In$_{2}$LaKBr$_{6}$ (space group R3, rhombohedral) was studied in r²SCAN+rVV10, where its nearest neighbours (La–Br) equals 2.93 Å, its nearest neighbours (K–Br) equals 3.17 Å and its nearest neighbours (In–Br) equals 3.20 Å.

orthorhombic lanthanum orthochromite was studied in DFT (r2SCAN), where its volume equals 12 Å³ per atom. As measured, LaCrO3 (Pnma) has a volume of 11.71 Å³/atom (298 K, diffraction).